Simulation summary

When IOTl<sub>3</sub> (P6<sub>3</sub>/mmc, No. 194) is calculated with r²SCAN+rVV10, the cell volume per atom is 29 Å³ per atom.
We ran DD-RSH-CAM on a Te self-interstitial in NaCl-type strontium telluride and found that its E(2+/+) - E<sub>VBM</sub> is 0.23 eV, its E<sub>CBM</sub> - E(2+/+) is 2.68 eV, its E(+/0) - E<sub>VBM</sub> is 0.50 eV and its E<sub>CBM</sub> - E(+/0) is 2.41 eV.
We ran r2SCAN on a (010) slab of Au<sub>5</sub>F<sub>21</sub>Y<sub>2</sub> (P2/c, No. 13) (outermost layer 2 F, subsurface 2 F, Au, 2 F, Au<sub>2</sub>F<sub>4</sub> and 2 F) and found that its height of occupied surface states above the valence-band maximum (VBM) is 1.26 eV, its E<sub>CBM</sub> − E<sub>SS</sub> (lowest unoccupied surface state) is 0.11 eV and its isotropic surface stress f (tensile positive) is 0.1 N/m.
We ran r²SCAN shifted to the HSE06 gap on AuS<sub>3</sub>SnY (Pnma, No. 62) and found that its n<sub>a</sub>(589 nm) is 4.22, its refractive index along the b axis at 589 nm is 3.57 and its index of refraction along c at a wavelength of 589 nm is 3.55.
When CrO<sub>6</sub>PdSn (P4<sub>2</sub>nm, No. 102) is calculated with r2SCAN, the distance to the convex hull is 69 meV per atom, the cohesive energy is 4.54 eV per atom, the density is 6.43 g/cm^3 and the DFT+SOC formation energy is -1.440 eV per atom.
We ran r²SCAN+rVV10 on Nb<sub>3</sub>Se<sub>4</sub>Te<sub>2</sub> (P3m1, No. 156) and found that its d ln M/d ln V is 1.08 and its B is 30.6 GPa.
When Cu<sub>4</sub>InMn (F-43m, No. 216) (collinear uudd ordering) is calculated with PBEsol, the average nearest-neighbour interatomic distance is 2.559 Å.
When CoO<sub>6</sub>Y<sub>3</sub> (Cmc2<sub>1</sub>, No. 36) is calculated with HSE06, the theoretical energy gap is 3.3 eV.
We ran r2SCAN on dicalcium cuprate (Immm, No. 71) and found that its cell volume per atom is 12 Å³ per atom. In experiments on it, the volume is 12.56 Å³/atom (diffraction).
We ran r2SCAN on TiCrMn (Imma) and found that its DOS(E<sub>F</sub>) is 0.55 per eV per atom.
We ran r2SCAN on ScMn2Ga5 (P4/mmm) and found that its modulus of rigidity (G) is 57 GPa and its E is 139 GPa.
We ran r²SCAN+U on Fe<sub>2</sub>NbO<sub>24</sub>P<sub>6</sub>Ti<sub>3</sub> (P1, No. 1) and found that its maximum local spin magnetic moment μ<sub>spin</sub> within a sphere is 3.51 μ_B.
We ran r2SCAN on Al<sub>3</sub>Ca<sub>2</sub>Pt (P6<sub>3</sub>/mmc, No. 194) and found that its plasma frequency is 3.50 eV, its RMS Fermi velocity is 4.88 ×10⁵ m/s, its electrical resistivity times electron MFP is 21.1 ×10⁻¹⁶ Ω m², its minimum plasma frequency is 3.08 eV, its ω<sub>p</sub>,max is 3.69 eV and its ρλ product along the best axis is 20.6 ×10⁻¹⁶ Ω m².
We ran r2SCAN on LaCu3Al2 (Cmmm) and found that its ε′(633 nm) is -2.4 and its imaginary relative permittivity (2nk) at 633 nm is 19.
We ran r²SCAN+U on Fe<sub>2</sub>GeO<sub>5</sub> (I4<sub>1</sub>/amd, No. 141) and found that its cell volume per atom is 12 Å³ per atom.
When Mg<sub>4</sub>MnPt<sub>5</sub> (P4/mmm, No. 123) is calculated with r2SCAN, the Mn spin moment magnitude (with SOC) is 4.07 μ_B.
When Hf3V8W (P3m1) is calculated with r2SCAN, the interband imaginary permittivity ε″ at 3 eV is 20 and the interband imaginary permittivity ε″ at 5 eV is 9.4.
We ran r²SCAN+U on Mg2MnO4 (Cmmm) (at 300 K) and found that its median group velocity v<sub>g</sub> of the heat carriers in the most thermally resistive direction is 3.6 km/s and its median phonon scattering time for heat-carrying modes in the direction of poorest heat conduction is 9.9 ps.
When the (10-10) surface of MnFeSi (P-62m) (5.5 Å film) is calculated with HSE06, the theoretical energy gap is 0.0 eV.
We ran HSE06 on KAg2MnCl6 (P1) and found that its theoretical E<sub>g</sub> (one spin channel) is 4.28 eV.
We ran r²SCAN+rVV10 with HSE06 band edges on BaHBr(001) (P4/nmm)/SnO<sub>2</sub>(100) (P4<sub>2</sub>/mnm) and found that its valence band offset (BaHBr relative to SnO<sub>2</sub>) is 2.35 eV and its conduction band offset (BaHBr relative to SnO<sub>2</sub>) is 3.58 eV.
We ran r2SCAN on AsCa<sub>2</sub>MgN (P4/mmm, No. 123) and found that its density is 3.353 g/cm^3, its average nearest-neighbour interatomic distance is 2.428 Å, its unit-cell edge length a is 4.790 Å, its unit cell dimension c is 4.173 Å and its average distance from the As site to its 12 nearest neighbors is 3.247 Å.
We ran r2SCAN on CaLa<sub>3</sub>Mg<sub>2</sub> (P4/mmm, No. 123) and found that its electric field gradient (EFG) V<sub>zz</sub> at calcium nuclei is 0.55 ×10²¹ V/m², its (V<sub>xx</sub> − V<sub>yy</sub>)/V<sub>zz</sub> at the Ca site is 0.00, its magnitude of C<sub>Q</sub>(Ca) is 0.546 MHz, its highest zero-field quadrupole resonance frequency of the Ca nuclei is 0.117 MHz, its electric field gradient (EFG) V<sub>zz</sub> at magnesium nuclei is 0.09 ×10²¹ V/m² and its (V<sub>xx</sub> − V<sub>yy</sub>)/V<sub>zz</sub> at the Mg site is 0.00.
When ScHfAl4 (F-43m) is calculated with vdW-DF-cx, the frequency of the lowest Γ-point optical mode (negative values denote imaginary frequencies) is 145.8 1/cm.
We ran r2SCAN on As<sub>2</sub>MnNb (Pnma, No. 62) and found that its electric field gradient (EFG) V<sub>zz</sub> at niobium nuclei is -3.90 ×10²¹ V/m², its (V<sub>xx</sub> − V<sub>yy</sub>)/V<sub>zz</sub> at the Nb site is 0.23, its magnitude of C<sub>Q</sub>(Nb) is 30.1 MHz, its highest zero-field quadrupole resonance frequency of the Nb nuclei is 5.00 MHz, its electric field gradient (EFG) V<sub>zz</sub> at manganese nuclei is -1.35 ×10²¹ V/m² and its (V<sub>xx</sub> − V<sub>yy</sub>)/V<sub>zz</sub> at the Mn site is 0.21.
When BeCoW (Imma, No. 74) is calculated with r2SCAN, the net spin moment is 0.6 μB/atom.
When KHgI<sub>3</sub>·H<sub>2</sub>O (Pna2<sub>1</sub>, No. 33) is calculated with r²SCAN+rVV10, the linear pressure coefficient of E<sub>g</sub> is -88.1 meV/GPa, the theoretical band-gap deformation potential dE_g/d ln V is 1.13 eV, the theoretical slope of the minimum direct gap vs. ln(V/V<sub>0</sub>) is 1.13 eV and the B is 12.9 GPa.
When Co<sub>6</sub>LuMgTi<sub>4</sub> (I4/mmm, No. 139) is calculated with PBEsol, the frequency of the lowest Γ-point optical mode (negative values denote imaginary frequencies) is 89.83 1/cm.
We ran r2SCAN on CsMoN<sub>2</sub> (Pbcm, No. 57) and found that its theoretical energy gap is 0.0 eV.
We ran HSE06 on BPd<sub>2</sub> (Pnnm, No. 58) and found that its theoretical energy gap is 0.0 eV.
When holes in LaO<sub>6</sub>Sr<sub>2</sub>Ta (P2<sub>1</sub>/c, No. 14) is calculated with HSE06 + SOC (remark: The holes are so heavy that they may hop rather than move in bands, which the calculation assumes), the 300 K Seebeck coefficient when doped to 1e+18 carriers per cubic centimeter is 776 uV/K, the 300 K Seebeck coefficient when doped to 1e+19 carriers per cubic centimeter is 577 uV/K, the 300 K Seebeck coefficient when doped to 1e+20 carriers per cubic centimeter is 379 uV/K and the 300 K Seebeck coefficient when doped to 1e+21 carriers per cubic centimeter is 182 uV/K.
We ran r²SCAN+U on BaZnFeF7 (P21/c) (remark: without LO-TO splitting) and found that its ω<sub>max</sub>(Γ) is 566 1/cm.